C1 Rh3 Y1 (No. 221) / PBEsol (remark: doubtful: differences from other cells or methods may come from unequal k-meshes, smearings or other settings) / mean coefficient of linear thermal expansion at T = 300 K: 7.830 ×10⁻⁶ K⁻¹ / average Grüneisen parameter at 300 K: 1.983 / heat capacity at 300 K under constant pressure: 112.40 J/(mol K) / S at 298.15 K: 148.90 J/(mol K)
Ir1 Si2 (No. 225) / a learned potential, harmonic, at constant volume, on a structure that the potential relaxed and DFT didn't / harmonic phonon heat capacity at 298 K calculated with a machine-learned potential: 66.0 J/(mol K)
RbAgSe (P63/mmc), element: Ag / PBEsol, harmonic / ω_upper/ω_lower for the first phonon band gap (PBEsol, 1 if none): 1.36 / harmonic ZPVE at the GGA-PBEsol level: 17.2 meV atom⁻¹ / vibrational contribution to the entropy at T = 298 K from DFT-PBEsol: 144.6 J/(mol K) / mean vibration frequency ⟨ω⟩ of silver atoms with the PBEsol functional: 87 1/cm / Ag-sublattice mean force constant with the PBEsol functional: 59 N/m / single-axis r.m.s. vibration amplitude of silver at 0 K calculated with the PBEsol functional: 0.0476 Å
ordered Mg0.25Zn0.75Se (No. 8) / PBEsol / mean coefficient of linear thermal expansion at T = 300 K: 5.750 ×10⁻⁶ K⁻¹ / average Grüneisen parameter at 300 K: 0.617 / heat capacity at 300 K under constant pressure: 47.10 J/(mol K) / S at 298.15 K: 72.00 J/(mol K)
ordered ZnSe0.5Te0.5 (No. 160) / PET-OMAD-S (machine-learned potential) / S at 298.15 K: 77.52 J/(mol K)
elemental rhodium (Rh) / PBE / mean coefficient of linear thermal expansion at T = 300 K: 8.833 ×10⁻⁶ K⁻¹ / average Grüneisen parameter at 300 K: 2.343 / heat capacity at 300 K under constant pressure: 25.05 J/(mol K) / S at 298.15 K: 32.67 J/(mol K) [measured: linear thermal expansion coefficient = 8.4 10⁻⁶/K (293 K, selected literature value), Grüneisen parameter = 2.32 (298 K, thermal expansion), heat capacity = 25.4 J/(mol K) (fcc, 273 K), standard entropy = 31.5 J/(mol K) (298 K)]
O8 Pb2 Si3 (No. 217) / a learned potential, harmonic, on a structure that the potential relaxed and DFT didn't / MLIP ratio of the top to the bottom of the first phonon gap (1 if gapless): 1.65 / zero-point energy from a machine-learned potential: 84.8 meV atom⁻¹ / S_vib (298 K, MLIP): 252 J/(mol K)
indium pyrosilicate (In2Si2O7) (No. 12) / PET-OMAD-S (machine-learned potential) / mean coefficient of linear thermal expansion at T = 300 K: 2.534 ×10⁻⁶ K⁻¹ / average Grüneisen parameter at 300 K: 0.497 / heat capacity at 300 K under constant pressure: 190.3 J/(mol K) / S at 298.15 K: 190.7 J/(mol K)
Al3 W2 (No. 139) / PET-OMAD-S (machine-learned potential) / lowest optical phonon frequency at Γ (imaginary shown as negative): 110.6 1/cm / mean coefficient of linear thermal expansion at T = 300 K: 7.716 ×10⁻⁶ K⁻¹ / average Grüneisen parameter at 300 K: 1.501 / heat capacity at 300 K under constant pressure: 113.05 J/(mol K) / S at 298.15 K: 136.40 J/(mol K)
Li2SiO3 (Cmc21) / PBEsol / lowest optical phonon frequency at Γ (imaginary shown as negative): 202.4 1/cm / mean coefficient of linear thermal expansion at T = 300 K: 12.20 ×10⁻⁶ K⁻¹ / average Grüneisen parameter at 300 K: 1.040 / heat capacity at 300 K under constant pressure: 100.38 J/(mol K) / S at 298.15 K: 79.80 J/(mol K) [measured: linear thermal expansion coefficient = 11 10⁻⁶/K (293 to 873 K), heat capacity = 99.1 J/(mol K) (298 K), standard entropy = 79.8 J/(mol K) (298.15 K, evaluated compilation)]
sodium yttrium sulfide (NaYS2) (No. 166) / PBEsol / lowest optical phonon frequency at Γ (imaginary shown as negative): 128.3 1/cm / mean coefficient of linear thermal expansion at T = 300 K: 17.10 ×10⁻⁶ K⁻¹ / linear thermal expansion coefficient perpendicular to the c axis at 300 K: 12.41 ×10⁻⁶ K⁻¹ / linear thermal expansion coefficient parallel to the c axis at 300 K: 26.46 ×10⁻⁶ K⁻¹ / average Grüneisen parameter at 300 K: 1.393 / heat capacity at 300 K under constant pressure: 94.76 J/(mol K)
Na1 P1 Zn1 (No. 129) / PET-OMAD-S (machine-learned potential) / S at 298.15 K: 97.26 J/(mol K)
Na (Im-3m) / PBE (remark: doubtful) / mean coefficient of linear thermal expansion at T = 300 K: 55.29 ×10⁻⁶ K⁻¹ / average Grüneisen parameter at 300 K: 1.148 / heat capacity at 300 K under constant pressure: 26.29 J/(mol K) / S at 298.15 K: 48.74 J/(mol K) [measured: linear thermal expansion coefficient = 71 10⁻⁶/K (bcc, 293 to 373 K), Grüneisen parameter = 1.25 (298 K, from thermal expansion data), heat capacity = 28.3 J/(mol K) (298 K), standard entropy = 12.2 cal/(mol K) (298 K, heat capacity integration)]
In2 Rb2 Tl1 (No. 139) / harmonic phonons (PBEsol, with r²SCAN's Born charges) / ω_upper/ω_lower for the first phonon band gap (PBEsol, 1 if none): 1 / harmonic ZPVE at the GGA-PBEsol level: 12.6 meV atom⁻¹ / vibrational contribution to the entropy at T = 298 K from DFT-PBEsol: 290.0 J/(mol K) / harmonic C_v(298 K) from PBEsol: 123.0 J/(mol K)
ordered Hf0.25Zr0.5Ti0.25 (No. 187) / PET-OMAD, quasi-harmonic to first order, at constant pressure (on a structure that the potential relaxed and DFT didn't) / C_p at 300 K (MLIP): 24.2 J/(mol K)
Fe1 Li1 Mn2 O6 (No. 146) / PBEsol, harmonic, at constant volume / harmonic C_v(298 K) from PBEsol: 185 J/(mol K)
calcium nickel nitride (CaNiN) (No. 123), at: M / r²SCAN, harmonic / ratio of the frequencies just above and just below the lowest phonon gap in r2SCAN (1 for a gapless spectrum): 1.89 / r2SCAN-calculated energy of zero-point motion: 59.0 meV atom⁻¹ / DFT (r2SCAN) vibrational entropy at T = 298 K: 67.8 J/(mol K) / lowest phonon frequency at the M point (r2SCAN, negative if imaginary): 113 1/cm
Ti2ZrC3 (I4/mmm) / PET-OMAD-S (machine-learned potential) / lowest optical phonon frequency at Γ (imaginary shown as negative): 191.9 1/cm / mean coefficient of linear thermal expansion at T = 300 K: 6.397 ×10⁻⁶ K⁻¹ / average Grüneisen parameter at 300 K: 1.651 / heat capacity at 300 K under constant pressure: 109.74 J/(mol K) / S at 298.15 K: 90.96 J/(mol K)
B2 nickel monoaluminide (NiAl) / PET-OMAD-S (machine-learned potential) / mean coefficient of linear thermal expansion at T = 300 K: 14.29 ×10⁻⁶ K⁻¹ / average Grüneisen parameter at 300 K: 2.108 / heat capacity at 300 K under constant pressure: 45.96 J/(mol K) / S at 298.15 K: 52.84 J/(mol K) [measured: linear thermal expansion coefficient = 15.3 10⁻⁶/K (mean up to 1000 C), heat capacity = 45.9 J/(mol K) (300 K), standard entropy = 54.1 J/(mol K) (cubic, 298 K)]
AuIn2 (Fm-3m) / PBEsol / lowest optical phonon frequency at Γ (imaginary shown as negative): 115.8 1/cm / mean coefficient of linear thermal expansion at T = 300 K: 17.49 ×10⁻⁶ K⁻¹ / average Grüneisen parameter at 300 K: 2.047 / heat capacity at 300 K under constant pressure: 76.53 J/(mol K) / S at 298.15 K: 140.88 J/(mol K)
rock salt rubidium iodide (RbI), 2 GPa / LDA / heat capacity at 300 K under constant pressure: 50.28 J/(mol K) / S at 298.15 K: 105.58 J/(mol K) [measured: RbI (Fm-3m) at ambient pressure: heat capacity = 53.2 J/(mol K) (298 K), standard entropy = 118 J/(mol K) (298.15 K, evaluated compilation)]
ZrRuAs (P-62m) / a learned potential, harmonic, on a structure that the potential relaxed and DFT didn't / MLIP ratio of the top to the bottom of the first phonon gap (1 if gapless): 1 / zero-point energy from a machine-learned potential: 33.4 meV atom⁻¹ / S_vib (298 K, MLIP): 94.2 J/(mol K)
B4 Cr2 Fe3 (No. 71) / a learned potential, quasi-harmonic to first order, at constant pressure, on a structure that the potential relaxed and DFT didn't / C_p at 300 K (MLIP): 163.8 J/(mol K)
wurtzite BeO (P63mc) / r²SCAN, harmonic / ratio of the frequencies just above and just below the lowest phonon gap in r2SCAN (1 for a gapless spectrum): 1.07 / r2SCAN-calculated energy of zero-point motion: 117.2 meV atom⁻¹ / DFT (r2SCAN) vibrational entropy at T = 298 K: 13.4 J/(mol K) [measured: standard entropy = 14 J/(mol K) (298 K)]